Task: estimate the DFT-r2SCAN result for Mg3BN3 (P63/mmc).
Answer: V/N 12 Å3/atom
In the lab, it shows a volume of 12.46 Å³/atom (diffraction).

Task: estimate the DFT-r2SCAN result for K$_{3}$Mg$_{2}$CdCl$_{9}$ (#164).
Answer: r²SCAN energy gap without spin-orbit interaction 4.17 eV

Task: estimate the DFT-r2SCAN result for glassy Si0.61Al0.31Sc0.08O1.805 (remark: a learned potential made the glass).
Answer: per-atom formation energy -3.010 eV/atom

Q: What does DFT-r2SCAN give for alpha-strontium cyanamide (#62)?
A: The m$_{e}$* along b is 0.52 m_e, the electron effective mass along the c axis is 0.66 m_e and the electron effective mass along a is 0.93 m_e.

Task: estimate the DFT-r2SCAN result for Y6PdSe5 (C2/m).
Answer: Y 4d projected DOS at the Fermi level (states/eV per Y atom) 0.46, Pd 4d projected DOS at the Fermi level (states/eV per Pd atom) 0.062 and Se 4p projected DOS at the Fermi level (states/eV per Se atom) 0.048

Task: estimate the r²SCAN+U result for CoP$_{3}$O$_{9}$ (#56).
Answer: electric field gradient V$_{zz}$ at Co 16.3 ×10²¹ V/m², EFG asymmetry parameter η at the Co site 0.17, absolute value of eQV_zz/h at the cobalt nucleus 166 MHz and position of the highest-frequency peak in the cobalt NQR spectrum 35.4 MHz

Q: What does DFT-r2SCAN give for La$_{2}$MgNi$_{4}$Ga$_{3}$ (#115) (remark: metallic, and in good metals electrons carry most of the heat)?
A: The K/G is 6.72, the longitudinal speed of sound is 4.04 km s⁻¹, the transverse wave speed c$_{T}$ is 1.43 km s⁻¹, the v$_{m}$ is 1.62 km s⁻¹, the θ$_{Debye}$ is 185 K and the κ$_{min}$ is 0.56 W/m·K.

Q: What does DFT-r2SCAN give for EuNpP$_{2}$ (#166)?
A: The unscreened intraband plasma energy is 1.81 eV, the opaque-surface solar absorptance α$_{sol}$ is 65 % and the visible light transmission (VLT) through a 10 nm film is 46 %.

Q: What does DFT-HSE06 give for HfPdAgIn (#216)?
A: The computed band gap is 0.0 eV.

Task: estimate the DFT-r2SCAN result for Dy$_{2}$CuGe$_{6}$ (#38).
Answer: unscreened intraband plasma energy 3.96 eV, lowest principal unscreened plasma frequency 2.89 eV, energy of the lowest-lying plasmon 16.09 eV, plasmonic quality factor −ε$_{1}$/ε$_{2}$ at 633 nm 0.23, opaque-surface solar absorptance α$_{sol}$ 36 % and visible light transmission (VLT) through a 10 nm film 21 %

Q: What does DFT-r2SCAN give for Mn$_{6}$Ge$_{2}$CN (#115)?
A: The mean Bader charge on manganese atoms is 0.85 e, the mean Bader charge on germanium atoms is -0.88 e, the mean Bader charge on carbon atoms is -1.68 e and the mean Bader charge on nitrogen atoms is -1.67 e.

Q: What does r²SCAN with hybrid band edges give for the a-Zr$_{0.7}$Ti$_{0.3}$O$_{2}$/GaP interface (remark: a learned potential made the glass; this method failed its lab check)?
A: The electron barrier height is 0.54 eV and the hole barrier height is 2.20 eV.